First-principles data

cubic cesium hexabromotitanate (space group Fm-3m, #225) by GW (G0W0@r²SCAN) => calculated bandgap 3.67 eV [experimental value: optical gap 1.81 eV (vacancy-ordered double perovskite, cubic, powder, optical absorption)]
tetragonal Li2PdAu (space group I4/mmm, #139) by r²SCAN => calculated bandgap 0.00 eV
monoclinic Al3PAsSb (space group Cm, #8) by WC => calculated bandgap 0.78 eV
trigonal Sn3S4Se2 (space group P-3m1, #164), +1.5% biaxial strain in the (0001) plane by B3LYP => calculated bandgap 1.89 eV